Formula & Space group & Case & Method & Remark & Resistivity ρ at 300 K [micro-ohm cm] & observed \\
\hline
tetragonal Ti$_{2}$V$_{2}$Ir & I4/mmm & - & PBEsol & - & 32.3 & - \\
B2 MnNi & Pm-3m & - & PBEsol & - & 3.2 & - \\
LuZrGe & P4/nmm & - & PBEsol & - & 45.8 & - \\
cubic Hf$_{2}$Ir$_{6}$C & Fm-3m & - & r²SCAN & - & 21.0 & - \\
rhombohedral BaIrNiGa & R3m & - & r²SCAN & doubtful & 88.0 & - \\
orthorhombic MgTaAu$_{2}$ & Pmmm & - & PBEsol & - & 13.3 & - \\
tetragonal RuPt$_{2}$Cd & P4/mmm & - & r²SCAN & - & 19.3 & - \\
tetragonal V$_{2}$NiSi$_{2}$ & P4/mbm & - & PBEsol & - & 61.5 & - \\
Fe2Zn & P-3m1 & - & PBEsol & - & 8.3 & - \\
BaGa4 & I4/mmm & - & r²SCAN & - & 22.0 & - \\
tetragonal WSn$_{2}$ & I4/mcm & - & PBEsol & - & 19.5 & - \\
cubic HfGe & Fm-3m & - & r²SCAN & doubtful: two programs disagree under PBEsol & 24.4 & HfGe (Pnma): resistivity = 160 μΩ cm (polycrystal, 293 K, four-probe) \\
tetragonal CaRhSi$_{3}$ & I4mm & - & r²SCAN & - & 34.1 & - \\
trigonal TaNbCSn & P-3m1 & lattice parameters set to VNbCSn values & PBEsol & - & 12.2 & - \\
tetragonal La$_{2}$Sc$_{2}$Ge$_{2}$N & I4/mmm & - & r²SCAN & - & 171.8 & - \\
Pr2MoC2 & P42/mnm & - & r²SCAN & - & 110.0 & - \\